Calculated properties

* tetragonal KAuSe (P4/nmm): MS2 (remark: doubtful: it includes the strain energy of another functional's geometry) formation energy per atom -0.45 eV/atom
* orthorhombic ordered Sr0.5Ca0.5Ni5 (Pmmm): r2SCAN ρ × λ (worst axis) 13.6 ×10⁻¹⁶ Ω m², degree of spin polarization of the current 16 %
* tetragonal Zr4CoGe (P4/mcc): r2SCAN volumetric mass density 7.11 g/cm3
* orthorhombic auric oxide (Au2O3) (Fdd2): r2SCAN bulk modulus K 104 GPa
* tetragonal Ti5Mo4Pd (P4/mmm): r2SCAN Ti 3d projected DOS at the Fermi level (states/eV per Ti atom) 1.10, Mo 4d projected DOS at the Fermi level (states/eV per Mo atom) 1.26, Pd 4d projected DOS at the Fermi level (states/eV per Pd atom) 0.17
* Na3SmBr6 (R-3), Zr on Sm's site: r²SCAN+rVV10 with HSE06 band edges number of unpaired electrons outside 4f shells in charge state +1 0.00, number of unpaired electrons outside 4f shells in charge state 0 1, number of unpaired electrons outside 4f shells in charge state -1 2
* orthorhombic Pb2CdSSe2 (Imm2): LDA (remark: doubtful: it includes the strain energy of another functional's geometry) formation energy per atom -0.49 eV/atom
* 2H-ScCuO2, [0001] axis strained uniaxially by +1%: TASK computed VBM–CBM gap 2.99 eV; vs lab value: unstrained ScCuO2 (phase not stated): band gap 3.5 eV
* Zr6AlSn2 (P-62m): r2SCAN bulk modulus K 110 GPa
* monoclinic Tl2PmTbSe4 (P2/m): r²SCAN+rVV10 density of states effective mass for electrons 1.3 m₀, effective density of states at the conduction band edge at 300 K 3.9e+19 cm⁻³, E_CB2 − E_CB1 0.08 eV, hole effective mass 0.28 m₀, valence band DOS mass 0.30 m₀, valence-band effective DOS at 300 K 4e+18 cm⁻³
* orthorhombic Cs2Cu2VTe4 (C222): r²SCAN+rVV10 DOS at EF with SOC 0.27 per eV per atom
* rock salt cesium iodide: PBEsol (remark: without LO-TO splitting) top zone-centre optical mode 61 cm⁻¹; vs lab value: CsI (Pm-3m): highest zone-centre phonon 63.7 cm⁻¹ (give or take 1.7)
* monoclinic LaRuO4F (C2/m): r2SCAN C11 66.4 GPa, C12 22.6 GPa, C13 40.6 GPa, C22 119 GPa, C23 26.8 GPa, C33 92.8 GPa
* tetragonal Lu5Sn3O (I4/mcm): r2SCAN formation energy per atom -1.32 eV/atom
* tetragonal Ba3Si4 (P4_2/mnm): r2SCAN hull distance 0.0 meV/atom, atomisation energy per atom 4.05 eV/atom, volumetric mass density 3.97 g/cm3
* Nb2NiRuSn2 (I-42d): r2SCAN electron mass m* in the basal (ab) plane 0.65 m₀, electron effective mass along [001] 1.4 m₀
* TiPtCu (P4/nmm): vdW-DF2 computed VBM–CBM gap 0.00 eV
* cubic YPd2Sb (Fm-3m), (100) surface, terminated by a half layer of Pd, with YSb beneath: r2SCAN surface energy per unit area 1.02 J/m²
* La2Ag3AuZn4 (P-4m2): r2SCAN computed E_gap with SO coupling 0.00 eV
* monoclinic AlIn3NP3 (Cm), under +3.6% shear between [100] and [010]: GFN1-xTB (tight binding) minimum optical phonon frequency ω_min at the Γ point (imaginary modes negative) 44.44 cm⁻¹
* Li2MgIr (P-43m): r2SCAN Ir 5d projected DOS at the Fermi level (states/eV per Ir atom) 0.52
* CdIn2SnO6 (R3), -1.5% uniaxial strain along [1-100]: r2SCAN low-frequency dielectric constant 12.0
* orthorhombic Sc2Zn3Ga (Fmmm): r2SCAN principal EFG component Vzz at the Ga site 6.96 ×10²¹ V/m², EFG asymmetry parameter η at the Ga site 0.03, magnitude of CQ(Ga) 28.8 MHz, highest zero-field quadrupole resonance frequency of the Ga nuclei 14.4 MHz
* pyrite-type platinum pernitride: r2SCAN (remark: without LO-TO splitting) top zone-centre optical mode 903 cm⁻¹; vs lab value: highest zone-centre phonon 892 cm⁻¹ (Raman)